DFT results

DFT (r2SCAN) predicts that rhombohedral Au6 Ba1 Ge3 (R3, rhombohedral) has a n(Ge 4p) per atom summed over filled states of 3.0 and a barycentre of the filled part of the Ge 4p band referenced to the Fermi energy of -3.65 eV. DFT (r2SCAN) gives triclinic Gd2 Mn3 S12 Sb4 (P1̄, triclinic) a Mn–S nearest-neighbor distance of 2.43 Å, a Sb–S nearest-neighbor distance of 2.47 Å and a Gd–S nearest-neighbor distance of 2.85 Å. vdW-DF-cx gives zircon-type LuPO₄ a computed Eg^dir of 6.05 eV. In the lab, it shows an optical gap of 8.6 eV (host exciton creation energy). DFT (r2SCAN) predicts that orthorhombic Ca1 Rh1 Zn4 (Pmma, orthorhombic) has a computed bandgap energy of 0.0 eV. DFT (r2SCAN) predicts that Ti3CrB4 (R-3m) has an electronic DOS in a window of about ±0.2 eV centered on the Fermi energy of 0.382 states/eV per atom. hybrid DFT (HSE06) predicts that the point defect C_As in tetragonal As4 Mg1 Sn2 Zn1 (I4̄, tetragonal) has a (−/0) CTL above the VBM of 0.02 eV and a (−/0) CTL below the CBM of 0.95 eV. DFT (r2SCAN) gives orthorhombic Co2 Ga2 La1 (Fmmm, orthorhombic) a DOS at EF of 0.43 per eV per atom. DFT (r2SCAN) predicts that rhombohedral S1 Sc4 (R3̄m, rhombohedral) has a volume per atom of 23 Å3/atom. DFT (r2SCAN) predicts that tetragonal Ni1 Pt5 Sb1 (P4/mmm, tetragonal) has a resistivity–mean free path product along the worst axis of 15.0 ×10⁻¹⁶ Ω m². HSE06 + SOC gives tetragonal Al2 Ge1 Te1 (I4̄2d, tetragonal) a thermoelectric power of the undoped crystal parallel to the a axis at 900 K of -170 μV K⁻¹ and a c-axis Seebeck coefficient αc (undoped, T = 900 K) of -17 μV K⁻¹. DFT-LDA gives hexagonal In2 Pd1 Pt1 Ti2 (P6̄m2, hexagonal) an electronic DOS in a window of about ±0.2 eV centered on the Fermi energy of 0.710 states/eV per atom. r²SCAN + SOC predicts that tetragonal Ba2 Ca1 Cr2 O6 (I4/mmm, tetragonal) has a m_orb(Cr) for M ∥ c of -0.025 μ_B and a Cr orbital moment for magnetization along the a axis of -0.028 μ_B. DFT (r2SCAN) predicts that orthorhombic B2 Dy1 Os1 (Pnma, orthorhombic) has a volumetric mass density of 12.56 g/cm³, a formation energy ΔEcp relative to the most competing phases of -6 meV/atom and a density of states at the Fermi level of 0.37 per eV per atom. r²SCAN+rVV10 gives a film of trigonal Ni₂In₃(011̄1) on chalcopyrite CuInTe₂(110) (remark: this method failed a lab check: work of separation) a separation work of 0.98 J/m^2. hybrid DFT (HSE06) predicts that antiperovskite La₃AlN (Pm3̄m, cubic) has a lowest optical-branch frequency at the BZ center (negative for an imaginary mode) of 82.44 cm⁻¹. r²SCAN+rVV10 gives P41212 SiO2(100) on Fm-3m HfO2(110) a minimum interfacial distance of 1.62 Å. MS2 predicts that tetragonal Ga1 Pd1 Y2 (P4/mmm, tetragonal) has an electronic DOS in a window of about ±0.2 eV centered on the Fermi energy of 0.530 states/eV per atom and a ⟨vF⟩ of 4.450 10⁵ m/s. r²SCAN shifted to the HSE06 gap predicts that triclinic Ba2 O8 Os1 Pa1 (P1̄, triclinic) has a computed absorption onset relative to the band gap of 0.31 eV, an energy at which direct absorption first reaches 10 per micrometre of 2.10 eV and an ideal solar conversion efficiency of a 0.5 micron thick PV cell without phonon-assisted absorption of 15.0 %. r²SCAN+rVV10 predicts that C18H30O24Zn3 (C2) has a single-crystal elastic constant C11 of 55.7 GPa, a single-crystal elastic constant C12 of 46.9 GPa, a single-crystal elastic constant C13 of 28.4 GPa, a single-crystal elastic constant C22 of 118 GPa, a single-crystal elastic constant C23 of 28.1 GPa and a single-crystal elastic constant C33 of 44.6 GPa. r²SCAN+rVV10 gives triclinic C₇H₁₃NO₂ (P1̄, triclinic) a single-crystal elastic constant C45 of -1.5 GPa, a single-crystal elastic constant C46 of -0.7 GPa and a single-crystal elastic constant C56 of -2.4 GPa. DFT (r2SCAN) gives alpha-Pb3V2O8 (C2) a K/G of 1.71, a longitudinal speed of sound of 3.08 km s⁻¹, a sound velocity vT (shear mode) of 1.76 km s⁻¹, a Debye-averaged speed of sound of 1.96 km s⁻¹, a Debye characteristic temperature of 235 K and a lower limit of lattice thermal conductivity of 0.60 W m-1 K-1. DFT (r2SCAN) predicts that cubic Cs2 H6 In1 K1 (Fm3̄m, cubic) has a principal EFG component Vzz at the Cs site of 0.00 ×10²¹ V/m², a principal EFG component Vzz at the K site of 0.00 ×10²¹ V/m², a principal EFG component Vzz at the In site of 0.00 ×10²¹ V/m², a principal EFG component Vzz at the H site of 0.45 ×10²¹ V/m², an electric field gradient asymmetry η at the hydrogen nucleus of 0.00 and a H NQCC (absolute value) of 0.031 MHz. r²SCAN+rVV10 gives a film of cubic ScN(100) on hexagonal ZnO(101̄0) a separation work of 1.39 J/m^2, a minimum interfacial distance of 2.10 Å and an interface dipole potential step ΔV of -1.10 eV. DFT (r2SCAN) predicts that a (103)-oriented tetragonal Co2 Ge2 Sr1 surface (I4/mmm, tetragonal) (outermost layer Co, subsurface Ge) has a surface energy σ of 1.0 J/m^2.